| formula | symmetry | system | theory | remark | result | lab value |
|---|---|---|---|---|---|---|
| LaPO | #63 | - | r2SCAN meta-GGA | - | wavelength (dip in reflectance) 540 nm; reflectance (dip in reflectance) 14 % | - |
| YIr$_2$P | #141 | - | r2SCAN meta-GGA | - | interband ε2 (3 eV) 14; interband ε2 (5 eV) 8.9 | - |
| dicopper sulfate | #70 | temperature: 300 | Boltzmann equation in the hybrid HSE06 | relaxed again to an a axis 10% longer than its try's | mean width of the phonons, as a share of their frequency, at 300 K by the Boltzmann equation in HSE06 21.31 % | - |
| 1L-WSSe/1L-Mo$_{0.5}$W$_{0.5}$S$_2$ | - | - | HSE06 with r2SCAN's spin-orbit shift | - | calculated lower sheet's gap 2.051 eV; calculated upper sheet's gap 1.904 eV | - |
| O$_{0.6364}$La$_{0.1818}$Hf$_{0.1818}$ glass | - | point defect N$_{i}$, mean over sites, Fermi level at the valence band's top, against N2 molecules | HSE06 hybrid DFT | this method failed its lab check; a learned potential made the glass | formation energy (charge +1) 0.88 eV; formation energy (charge 0) 3.28 eV; formation energy (charge -1) 5.78 eV; formation energy (charge -2) 9.06 eV; formation energy (charge -3) 11.46 eV | - |
| Cs$_4$Cu$_2$PBi | #38 | - | MACE-MPA-0 (machine-learned potential) | - | bulk modulus 15 GPa | - |
| CdZnAsI | R3m | - | r2SCAN+rVV10 shifted to the HSE06 gap | - | calculated onset above band gap 0.06 eV; onset of direct absorption at 10 per μm 2.86 eV; direct absorption at 589 nm 4.7 per μm; efficiency of an ideal solar cell 0.5 μm thick by direct absorption 27.3 % | - |
| corundum-type Mg$_4$Ta$_2$O$_9$ | #165 | - | r2SCAN meta-GGA | - | volume 11 Å³/atom | volume 10.82 Å³/atom (diffraction) |